Simulation summary

Task: estimate the DFT-r2SCAN result for orthorhombic Ta2P (Pnnm, orthorhombic).
Answer: ρ 13.76 g/cm^3, energy above the convex hull of competing phases -29 meV/atom, E_coh 7.25 eV/atom and total DOS at the Fermi energy 0.39 per eV per atom

Q: What does r²SCAN+rVV10 give for monoclinic Be2AlF7 (P2_1, monoclinic)?
A: The ρ is 2.54 g/cm^3, the energy above the convex hull of competing phases is 25 meV/atom and the E_coh is 5.43 eV/atom.

Q: What does PET-OMAD-S (machine-learned potential) give for CaF2-type NiSi2 (at 2 GPa)?
A: The wavenumber of the lowest-lying optical phonon at the Brillouin zone centre (negative if imaginary) is 322.0 cm^-1.

Q: What does r²SCAN, for the best-conducting or the mean polarisation give for tetragonal PdCd3 (I4/mmm, tetragonal)?
A: The energy of the lowest-lying plasmon mode for the most conducting or the mean polarization is 8.34 eV.

Q: What does PET-OMAD-S (machine-learned potential) give for hcp Sc (-1.5% uniaxial strain along [0001])?
A: The E(ε) − E(0) is 0.986 meV/atom and the σ (uniaxial, tension positive) is -0.920 GPa.

Q: What does RPBE give for hexagonal AuLi (P6_3/mmc, hexagonal)?
A: The wavenumber of the lowest-lying optical phonon at the Brillouin zone centre (negative if imaginary) is 76.85 cm^-1.

Q: What does r²SCAN+rVV10 give for tetradymite-type Bi2Te2Se (R-3m, rhombohedral)?
A: The ρ is 7.56 g/cm^3, the energy above the convex hull of competing phases is -12 meV/atom and the E_coh is 2.91 eV/atom.
When Bi2Te2Se (R-3m) is measured, the density is 7.5 g/cm³ (kawazulite).

Task: estimate the DFT-PBEsol result for zinc-blende GaAs (F-43m).
Answer: K_0 70 GPa
In experiments on it, the bulk modulus is 75.4 GPa (single crystal, 298 K, from single-crystal elastic constants).

Task: estimate the DFT-r2SCAN result for orthorhombic MgInPS (Pmn2_1, orthorhombic).
Answer: average electron effective mass 0.19 m₀

Task: estimate the DFT-PBEsol result for HfNi2Ga (Fm-3m).
Answer: ρ 11.28 g/cm^3, average nearest-neighbour interatomic distance 2.596 angstrom, a-axis length 5.994 angstrom and ⟨d⟩ from the Hf site to its 8 NNs 2.596 angstrom
Experiment gives HfNi2Ga (Fm-3m) a = 6.045 Å (diffraction).

Q: What does DFT-PBE give for Cu3Au-type ZrIr3 (remark: without LO-TO splitting)?
A: The highest-frequency Γ mode without LO–TO splitting is 201 cm^-1.

Task: estimate the DFT-r2SCAN result for hexagonal LiBe3AlO5 (P6_3mc, hexagonal).
Answer: ρ 3.20 g/cm^3, energy above the convex hull of competing phases 19 meV/atom and E_coh 6.03 eV/atom

Q: What does DFT-r2SCAN give for NaCrH4 (Cm)?
A: The maximum local magnetic moment is 2.11 Bohr magnetons, the J_s is 0.00 T and the energy advantage of parallel spin alignment over the best alternative arrangement is -118.4 meV per magnetic atom.

Q: What does r²SCAN+rVV10 give for orthorhombic BaPdTe2 (Cmcm, orthorhombic)?
A: The magnetization M is 0.00 μB per atom.

Q: What does MS2 give for hexagonal Au2BiSn (P-6m2, hexagonal)?
A: The calculated bandgap is 0.00 eV.

Q: What does r²SCAN+rVV10 give for a Te-for-I substitution (Te_I) in monoclinic Li3LuI6 (C2/m, monoclinic)?
A: The emission FWHM at room temperature is 0.47 eV and the total Huang-Rhys (HR) factor of the defect centre is 32.1.